DFT results

Experimentally, HgIn2Se4 (I-4) has a = 5.77 Å (tetragonal). Calculations on HgIn2Se4 (mercury indium selenide) (space group I-4) with DFT-HSE06 yield a lattice constant a of 5.952 Å and a c lattice constant of 11.682 Å.
Experiment gives Ca (Fm-3m) a = 5.588 Å (ccp, 298 K, average of several determinations). With AM05, we obtain for alpha-calcium metal a lattice constant a of 5.485 Å.
Calculations on Al2NP (space group Cm) (-2% uniaxial strain along [100]) with DFT-r2SCAN yield a lattice constant a of 11.19 Å, a unit-cell parameter b of 3.462 Å, a c lattice constant of 6.089 Å, a theoretical density of 2.832 g/cm³, an avg. NN distance rNN of 2.012 Å and a shortest center-to-vertex distance in the P coordination polyhedron of 2.291 Å.
Experiment gives AgSbO3 (Fd-3m) a = 10.244 Å (298 K, diffraction). Calculations on AgSbO3 (silver metaantimonate) (space group Fd-3m) with SCAN yield a lattice constant a of 10.280 Å.
As measured, ThSi (Pnma) has a = 7.88, b = 4.15, c = 5.89 Å (diffraction, on the paper's own axes). With DFT-PBEsol, we obtain for ThSi (space group Pnma) a lattice constant a of 7.902 Å, a unit-cell parameter b of 4.077 Å and a c lattice constant of 5.840 Å.
With DFT-PBEsol, we obtain for CrVZrN3 (space group P3m1) (under biaxial strain of +1.5% in the (0001) plane) a lattice constant a of 3.084 Å, a c lattice constant of 7.076 Å, a theoretical density of 6.728 g/cm³, an avg. NN distance rNN of 2.101 Å, a shortest center-to-vertex distance in the V coordination polyhedron of 2.078 Å and a longest V–X distance (X = first-shell neighbor) of 2.132 Å.
Calculations on Pb3SnSe3Te (space group P4mm) with DFT-r2SCAN yield a lattice constant a of 4.398 Å, a c lattice constant of 12.64 Å, a theoretical density of 7.503 g/cm³, an avg. NN distance rNN of 2.950 Å and a closest atom–atom distance of 2.814 Å.
With DFT-PBEsol, we obtain for FeIn4 (space group Im-3m) (↑↑ spin arrangement) a lattice constant a of 6.085 Å, a theoretical density of 7.593 g/cm³ and an avg. NN distance rNN of 2.635 Å.
With DFT-r2SCAN, we obtain for Hf8Pt (space group I4/mmm) a lattice constant a of 10.69 Å, a c lattice constant of 3.298 Å, a theoretical density of 14.29 g/cm³ and an avg. NN distance rNN of 2.955 Å.
Calculations on ordered Ga0.2Al0.8As (space group Imm2) with DFT-r2SCAN yield a lattice constant a of 4.017 Å, a unit-cell parameter b of 20.07 Å, a c lattice constant of 5.672 Å, a theoretical density of 4.011 g/cm³ and an avg. NN distance rNN of 2.457 Å.
With r²SCAN+D3(BJ), we obtain for Mo3S3Se2Te (space group P3m1) (uniaxial [1-100] strain of +0.8%) a lattice constant a of 3.291 Å, a c lattice constant of 19.20 Å, a theoretical density of 6.202 g/cm³, an avg. NN distance rNN of 2.482 Å, a shortest center-to-vertex distance in the S coordination polyhedron of 2.406 Å and a longest S–X distance (X = first-shell neighbor) of 2.434 Å.
Experiment gives KTaO3 (Pm-3m) a = 3.989 Å (cubic perovskite). With DFT (LDA), we obtain for cubic potassium metatantalate a lattice constant a of 3.952 Å.
Measurements on Ag3CuS2 (I41/amd) find a = 8.671, c = 11.757 Å (jalpaite, 298 K). Calculations on Ag3CuS2 (space group I41/amd) with SCAN yield a lattice constant a of 8.531 Å and a c lattice constant of 11.971 Å.
Calculations on Sr3Cu2Zn2Sb4 (space group P-3m1) with DFT-r2SCAN yield a lattice constant a of 4.517 Å and a c lattice constant of 16.55 Å.
In the lab, unstrained Na0.5Bi0.5TiO3 (alloy, rhombohedral perovskite, R3c) shows a density of 6.01 g/cm³ (ceramic, X-ray density, powder XRD Rietveld). With DFT-r2SCAN, we obtain for NaBiTi2O6 (BNT) (space group R3) (under biaxial strain of -2.4% in the (0001) plane) a lattice constant a of 5.334 Å, a c lattice constant of 13.86 Å, a theoretical density of 6.183 g/cm³, an avg. NN distance rNN of 1.957 Å, a shortest center-to-vertex distance in the Bi coordination polyhedron of 2.327 Å and a longest Bi–X distance (X = first-shell neighbor) of 2.390 Å.
Calculations on GaAlB3N5 (space group R3m) (under biaxial strain of -0.75% in the (0001) plane) with DFT-r2SCAN yield a lattice constant a of 2.786 Å, a c lattice constant of 34.59 Å, a theoretical density of 4.268 g/cm³, an avg. NN distance rNN of 1.619 Å, a shortest center-to-vertex distance in the Al coordination polyhedron of 1.778 Å and a longest Al–X distance (X = first-shell neighbor) of 1.876 Å.
As measured, C2H7N3O2 (P-1) has a = 4.345, b = 6.295, c = 8.543 Å (single crystal, 293 K, single-crystal X-ray diffraction, on the paper's own axes). With HSE06+D3, we obtain for C2H7N3O2 (space group P-1) (under biaxial strain of -2.4% in the (010) plane) a lattice constant a of 4.162 Å, a unit-cell parameter b of 6.380 Å, a c lattice constant of 8.285 Å, a theoretical density of 1.649 g/cm³, an avg. NN distance rNN of 1.125 Å and a shortest center-to-vertex distance in the C coordination polyhedron of 1.088 Å.
Calculations on In2AlF6 (space group C2/m) with DFT-r2SCAN yield a lattice constant a of 7.872 Å, a unit-cell parameter b of 7.199 Å, a c lattice constant of 4.762 Å and a β angle of the conventional unit cell of 112.9 °.
In experiments on unstrained CaMn2Sb2 (P-3m1), a = 4.536, c = 7.493 Å (single crystal, single-crystal XRD). Calculations on CaMn2Sb2 (space group P-3m1) (under biaxial strain of +2% in the (0001) plane) with DFT-PBEsol (remark: not the ground state) yield a lattice constant a of 4.258 Å, a c lattice constant of 7.427 Å, a theoretical density of 5.604 g/cm³, an avg. NN distance rNN of 2.694 Å, a shortest center-to-vertex distance in the Ca coordination polyhedron of 3.142 Å and a longest Ca–X distance (X = first-shell neighbor) of 3.142 Å.
Experiment gives Zn2P2S6 (C2/m) a = 5.97 Å (on the paper's own axes). Calculations on Zn2P2S6 (space group C2/m) with HSEsol yield a lattice constant a of 5.914 Å, a unit-cell parameter b of 10.246 Å, a c lattice constant of 6.957 Å and an angle between the a and c axes of 106.31 °.
With DFT-r2SCAN, we obtain for Re substituting for Li (3-fold site) in Li2O (space group Pnma) (6.25% Re) a lattice constant a of 5.089 Å, a unit-cell parameter b of 3.194 Å, a c lattice constant of 5.916 Å, an average distance from the impurity site to the 3 nearest atoms of 2.312 Å and a change in cell volume per atom of 5.881 %.
With DFT-HSE06, we obtain for Cd5HgSe3Te3 (space group P3m1) a lattice constant a of 4.496 Å and a c lattice constant of 22.05 Å.
Calculations on InGa3NP2As (space group Pmm2) (under biaxial strain of +3% in the (001) plane) with DFT-r2SCAN yield a lattice constant a of 3.945 Å, a unit-cell parameter b of 7.820 Å, a c lattice constant of 5.196 Å, a theoretical density of 4.920 g/cm³, an avg. NN distance rNN of 2.212 Å and a shortest center-to-vertex distance in the Ga coordination polyhedron of 1.985 Å.
Calculations on Zr6FeCd5 (space group Immm) with DFT-r2SCAN yield a lattice constant a of 4.864 Å, a unit-cell parameter b of 7.073 Å, a c lattice constant of 14.39 Å, a theoretical density of 7.815 g/cm³, an avg. NN distance rNN of 2.848 Å and a shortest center-to-vertex distance in the Zr coordination polyhedron of 2.677 Å.